Computed values

According to vdW-DF-C09, ZrSnPtTe6 [#8] has a calculated bandgap energy of 0.00 eV. At the r2SCAN level, SnGe3C2 [#156] shows a softest optical mode frequency at q = 0 (negative if unstable) of 70.85 cm⁻¹. At the r2SCAN+rVV10 level, amorphous SiC19 (3.284 g/cm3) (remark: a learned potential made the glass; this method failed its lab check; its conductivities tend to be low) shows a κAF at 600 K of 3.33 W/mK. According to r2SCAN+rVV10, the (114) surface of YbAgS2 [I41/amd] (remark: perhaps lowered by a distortion) has a surface energy per unit area of 0.88 J/m2. According to r2SCAN, Nb4InB2As [P-6m2] has an elastic stiffness constant C11 of 280 GPa, an elastic stiffness constant C12 of 103 GPa, an elastic stiffness constant C13 of 112 GPa, an elastic stiffness constant C33 of 293 GPa and an elastic stiffness constant C44 of 135 GPa. According to r2SCAN, Sc3Pt2In3 [#189] has an ωp of 4.23 eV, a Fermi velocity vF (rms) of 5.07 ×10⁵ m/s, an electrical resistivity times electron MFP of 15.1 ×10⁻¹⁶ Ω m², a min. plasma freq. of 3.17 eV, a highest plasma frequency ωp in any direction of 5.80 eV and a resistivity–mean free path product along the best axis of 8.68 ×10⁻¹⁶ Ω m². At the HSE06 level, the complex formed by N at the O position and C at the Si position (NO–CSi) in α-quartz SiO2 [#154] shows a binding energy (energy released on pairing) for C(Si)× + N(O)× -> (C(Si)–N(O))× of 0.84 eV and a binding energy (energy released on pairing) for C(Si)× + N(O)′ -> (C(Si)–N(O))′ of 0.63 eV. At the a dielectric-dependent hybrid with spin–orbit coupling level, the β-(Al0.375Ga0.625)2O3/β-Ga2O3 heterojunction, (010) orientation, at the in-plane lattice constant of β-Al0.75In0.25GaO3 shows a CBO (β-Ga2O3 relative to β-(Al0.375Ga0.625)2O3) of -0.753 eV, a calculated bandgap of β-(Al0.375Ga0.625)2O3 of 5.786 eV and a calculated bandgap of β-Ga2O3 of 5.050 eV. According to r2SCAN+U, Sc3MoO7 [C2221] (remark: has imaginary modes) has a maximum imaginary frequency in the phonon spectrum (given as negative) of -339 cm⁻¹, a maximum phonon frequency of 885 cm⁻¹ and a frequency of the uppermost LO branch as q → 0 of 885 cm⁻¹. According to r2SCAN+SOC, Sr3Rh2Cu [#167] has a DOS near EF (about ±0.4 eV) of 0.578 states/eV per atom. At the r2SCAN level, CeMg2Ag4 [I4/mmm] shows an ωp of 4.36 eV, a Fermi velocity vF (rms) of 5.11 ×10⁵ m/s, an electrical resistivity times electron MFP of 14.5 ×10⁻¹⁶ Ω m², a min. plasma freq. of 4.30 eV, a highest plasma frequency ωp in any direction of 4.49 eV and a resistivity–mean free path product along the best axis of 13.5 ×10⁻¹⁶ Ω m². According to r2SCAN, ZnGeO3 [Pnma] has an a-axis CTE at 300 K of 11.8 10⁻⁶/K, an axial thermal expansivity (1/b)(db/dT) at 300 K of 6.0 10⁻⁶/K and an αc(300 K) of 6.7 10⁻⁶/K. At the r2SCAN level, Sr2MgRhO6 [#87] shows a magnetic moment of 0.00 Bohr magnetons per atom. According to r2SCAN, La3ZnIn2 [#123] has an ε2 at 0.5 eV excluding the intraband (Drude) term of 31, an ε2 at 0.75 eV excluding the intraband (Drude) term of 33, an ε2 at 1 eV excluding the intraband (Drude) term of 34, an ε2 at 1.25 eV excluding the intraband (Drude) term of 35, an ε2 at 1.5 eV excluding the intraband (Drude) term of 32 and an ε2 at 2 eV excluding the intraband (Drude) term of 24. At the r2SCAN level, Ba2CaB6O12 [#148] shows a volume per atom of 12.5 A^3/atom. In experiments on it, the volume is 12.48 Å³/atom (diffraction). According to r2SCAN+rVV10, Sr3Al2Bi4 [C2/c] has an effective mass of electrons of 0.32 m0.